formula, space group, case, functional, remark, result, measured
triclinic C9H6O2, P-1, -, r2SCAN meta-GGA, -, r2SCAN gap without the coupling 2.85 eV, -
orthorhombic SrLaScO4, Cmc2_1, free carriers (electrons), HSE06 + spin-orbit coupling, -, Seebeck coefficient at 300 K (doping 1e+18 per cm³) -482 μV/K; Seebeck coefficient at 300 K (doping 1e+19 per cm³) -289 μV/K; Seebeck coefficient at 300 K (doping 1e+20 per cm³) -130 μV/K; Seebeck coefficient at 300 K (doping 1e+21 per cm³) -48 μV/K, -
MgZnCo4S8, F-43m, -, r2SCAN meta-GGA, signs depend on the cell's orientation, electrons' part of the Pockels coefficient (r41) -0.51 pm/V, -
Ti7TaC4, R3m, -, optB88-vdW, -, density of states within about 0.4 eV of the Fermi level 0.615 states/eV per atom, -
SO2, P212121, at 8 GPa, r²SCAN+D3(BJ)-ATM, -, volume 13 Å³/atom, "SO2 (Aea2) at ambient pressure: volume = 18.45 Å³/atom (143 K, diffraction)"
monoclinic C5H6BrNO4S, P2_1/c, -, r²SCAN+rVV10 shifted to the HSE06 gap, -, refractive index at long wavelengths 1.72; electronic permittivity 2.95; refractive index at 589 nm 1.75; birefringence at long wavelengths 0.236; birefringence at 589 nm 0.264; Abbe number 35, -
cubic NbCoGe, F-43m, -, r2SCAN meta-GGA, -, formation energy -0.5 eV/atom, -
tetragonal Ti5Ru4Zn, P4/mmm, -, r2SCAN meta-GGA, -, resistivity rise at 300 K 0.39 % per K; resistivity at 77 K 1.7 μΩ cm; resistivity of 8nm wire along best of three axes at 300 K 45 μΩ cm; current weighted mean free path at 300 K 24 nm; Drude lifetime at 300 K 41 fs; electronic thermal conductivity by Wiedemann Franz at 300 K 45 W/(m K), -